r²SCAN gives tetragonal BiOI (P4/nmm) (remark: without LO-TO splitting) a highest Γ-point phonon frequency of 450 cm-1. r2SCAN+U predicts that Fr2CdNiF6 (P6_3/mmc) has a ΔEf of -2.64 eV/atom. r2SCAN+rVV10 predicts that Rb2KTlCl4 (R-3m) (remark: without LO-TO splitting) has a highest Γ-point phonon frequency of 149 cm-1. PBE+D3(BJ) predicts that an ultrathin sheet of ordered In0.75Ga0.25Se (Pm) (2L) has a cleaving energy of 0.31 J m-2. Experiment gives KI (Fm-3m) a highest zone-centre phonon of 101 cm⁻¹ (film, far-infrared transmission). PET-OMAD-S (machine-learned potential) gives NaCl-type potassium iodide (constrained to the RbI lattice) (remark: without LO-TO splitting) a highest Γ-point phonon frequency of 65 cm-1. r²SCAN predicts that Mg4Rh7As6 (Im-3m) has a ΔEf of -0.70 eV/atom. HSE03 predicts that HfNiGe (F-43m) has a theoretical band-gap energy of 0.62 eV. the RPA on the volume (on PBEsol's orbitals) gives BeMoN2 (R3m) a RPA equilibrium volume of 8.82 A^3/atom.